SrHfO₃ (space group R3̄, No. 148) by HSE06 → calculated minimum direct energy gap 6.27 eV, calculated energy gap including spin-orbit interaction 6.20 eV, mass per unit volume 7.04 g/cc, E_hull (compound itself excluded from the hull) 67 meV per atom; vs measured: SrHfO3 (Pnma): band gap = 6.1 eV (film, spectroscopic ellipsometry); SrHfO3 (cubic perovskite, Pm-3m): band gap = 6.1 eV; SrHfO3 (perovskite): density = 7.74 g/cm³ (from unit-cell volume)
RbLi₂AcBr₆ (space group R3̄, No. 148) by HSE06 → calculated minimum direct energy gap 5.78 eV, calculated energy gap including spin-orbit interaction 5.59 eV, calculated lowest direct bandgap including spin-orbit interaction 5.59 eV
C12H14O2 (space group P-1) by HSE06 → calculated minimum direct energy gap 3.26 eV, calculated energy gap including spin-orbit interaction 3.16 eV
Rb₂LiAg₃F₁₂ (space group R3̄, No. 148) by HSE06 → calculated minimum direct energy gap 3.71 eV, calculated energy gap including spin-orbit interaction 3.65 eV
Pb2BiTaO6 (space group R-3) by HSE06 → calculated minimum direct energy gap 2.90 eV, calculated energy gap including spin-orbit interaction 2.56 eV, calculated lowest direct bandgap including spin-orbit interaction 2.61 eV
C20H20N4O6S2 (space group P-1) by r²SCAN+rVV10 → calculated minimum direct energy gap 3.15 eV
Fr₂NiSe₂ (space group Immm, No. 71) by HSE06 → calculated minimum direct energy gap 2.46 eV, calculated energy gap including spin-orbit interaction 1.97 eV, calculated lowest direct bandgap including spin-orbit interaction 2.41 eV
Tl2MnGeSe4 (space group I-42m) by HSE06 → calculated minimum direct energy gap 0.99 eV, calculated energy gap including spin-orbit interaction 0.79 eV